DFT results

crystal & space group & system & functional & volume [Å³ per atom] & experiment \\
\hline
tetragonal Ca-Y-Ag compound Ca2YAg2 & P4/mbm, tetragonal & - & r2SCAN & 28 & - \\
orthorhombic lead platinum oxide PbPtO2 & Imma, orthorhombic & - & r2SCAN & 15 & - \\
tetragonal CeAsTe & I4/mmm, tetragonal & - & r2SCAN+rVV10 & 26 & - \\
cubic Mn-Rh-Ga compound MnRh2Ga & Fm-3m, cubic & under uniaxial strain of -0.75% in the [001] direction & r2SCAN & 14 & - \\
monoclinic Ba4PdSBr2 & P2/m, monoclinic & - & r2SCAN+rVV10 & 36 & - \\
orthorhombic strontium lanthanum platinum germanide SrLaPt2Ge6 & Amm2, orthorhombic & - & HISS & 20 & - \\
hexagonal Mo-Pd compound MoPd5 & P-62m, hexagonal & - & EAM (force field) & 15 & - \\
tetragonal Ca-Cd-In compound Ca4CdIn3 & I4/mmm, tetragonal & - & r2SCAN & 28 & - \\
tetragonal Pd-Pt-In compound PdPtIn2 & P4/mmm, tetragonal & - & r2SCAN & 18 & - \\
monoclinic tin selenide SnSe3 & C2/m, monoclinic & - & r2SCAN+rVV10 & 27 & - \\
monoclinic calcium zirconium hafnium oxide CaZrHf2O7 & C2, monoclinic & under biaxial strain of +2% in the (001) plane & r2SCAN+rVV10 & 15 & - \\
orthorhombic Ba9Cd4Sb8Te & Pbam, orthorhombic & - & r2SCANh & 38 & - \\
rhombohedral niobium sulfide NbS2 & R-3m, rhombohedral & under uniaxial strain of -2% in the [11-20] direction & HSE06+D3(BJ) & 18 & - \\
orthorhombic Bi2TeO6 & Cmce, orthorhombic & - & r2SCAN & 13 & - \\
monoclinic francium rubidium potassium hydride Fr2RbK3H6 & Cm, monoclinic & - & r2SCAN & 27 & - \\
trigonal Zr4S2Se5Te & P3m1, trigonal & under biaxial strain of -1.5% in the (0001) plane & r2SCAN+D3(BJ) & 25 & - \\
BaGe2NbN5 & Pna21 & - & r2SCAN & 15 & - \\
Ag4Au8Sb & Pmm2 & - & r2SCAN & 19 & - \\
monoclinic Ca-Ag-Sn compound Ca2Ag6Sn & C2/m, monoclinic & - & r2SCAN & 22 & - \\
tetragonal BaEuCu2Se2F2 & P4mm, tetragonal & - & PBEsol & 18 & - \\
Hf8Pd9Sn7 & F-43m & - & r2SCAN & 21 & - \\
cubic Pd-Zn compound PdZn & P2_13, cubic & - & r2SCAN+rVV10 & 14 & PdZn (P4/mmm): volume = 14.06 Å³/atom (diffraction) \\
triclinic C10H14O4Pt & P-1, triclinic & under biaxial strain of -2.4% in the (001) plane & HSE06+D3 & 9 & unstrained C10H14O4Pt (P-1): volume = 9.54 Å³/atom (200 K, diffraction) \\
orthorhombic Nb-Co-Ni-Rh compound NbCoNiRh & Pmmm, orthorhombic & - & r2SCAN & 13 & - \\
rhombohedral ZnHg3S2Te2 & R3m, rhombohedral & - & PBEsol & 28 & - \\
tetragonal cesium copper manganese iodide Cs2CuMnI6 & I4/mmm, tetragonal & - & r2SCAN+U+rVV10 & 38 & - \\
tetragonal La-Cr-Ga compound LaCrGa5 & P4/mmm, tetragonal & - & r2SCAN & 20 & - \\
cubic Cu-Hf compound CuHf & Pm-3m, cubic & - & LDA & 16 & - \\
SrPbZn2Cl8 & I-4 & - & r2SCAN & 25 & - \\
ZnB2GeO6 & R-3 & - & MACE-MPA-0 (machine-learned potential) & 9 & - \\
hexagonal molybdenum gallium boride Mo2GaB & P6_3/mmc, hexagonal & - & r2SCAN & 14 & - \\
hexagonal Sr-Au-In compound Sr4Au9In13 & P-6m2, hexagonal & - & r2SCAN & 24 & - \\